{"compound": "pyrite-type NiSe2", "space_group": "Pa-3", "method": "r2SCAN", "ΔHf [eV atom⁻¹]": -0.3, "lab value": "formation enthalpy = -109 kJ/mol (at 298 K)"}
{"compound": "triclinic As4O9Y2", "space_group": "#2", "method": "r2SCAN", "mean Y on-site force constant [N/m]": 200, "mean As on-site force constant [N/m]": 399, "mean O on-site force constant [N/m]": 221}
{"compound": "tetragonal CaSrTe2", "space_group": "#123", "method": "r²SCAN+rVV10", "energy above the ground-state hull [meV/atom]": 22, "energy of cohesion [eV atom⁻¹]": 4.25, "ρ_calc [g/cm^3]": 4.59, "spin-orbit-corrected formation energy per atom [eV atom⁻¹]": -1.953}
{"compound": "tetragonal Ti2ZnZr3", "space_group": "#123", "method": "r2SCAN", "ΔHf [eV atom⁻¹]": -0.1}
{"compound": "orthorhombic BaLiS3Sc", "space_group": "#63", "method": "r²SCAN shifted to the HSE06 gap", "n(0)": 2.36, "high-frequency relative permittivity": 5.55, "refractive index n (λ = 589 nm)": 2.50, "optical anisotropy Δn in the long-wavelength limit": 0.077, "Δn(589 nm)": 0.112, "threshold energy for direct absorption of 1 per micrometer [eV]": 2.98}
{"compound": "tetragonal CeIrSi3", "space_group": "#107", "method": "r2SCAN", "average Ce Bader charge [e]": 1.56, "average Ir Bader charge [e]": -2.34, "average Si Bader charge [e]": 0.26}
{"compound": "Hg2TeS", "space_group": "P-4m2", "system": "(100) surface, ending in half a plane of HgTe over HgS", "method": "r²SCAN+rVV10", "outward displacement of the outermost Hg atoms relative to the slab centre [Å]": -1.00, "outward displacement of the outermost Te atoms relative to the slab centre [Å]": 0.41}
{"compound": "monoclinic Na2PaSe6Sr3", "space_group": "#12", "method": "r²SCAN+rVV10", "energy above the ground-state hull [meV/atom]": 19, "energy of cohesion [eV atom⁻¹]": 4.56, "ρ_calc [g/cm^3]": 4.98, "spin-orbit-corrected formation energy per atom [eV atom⁻¹]": -1.963}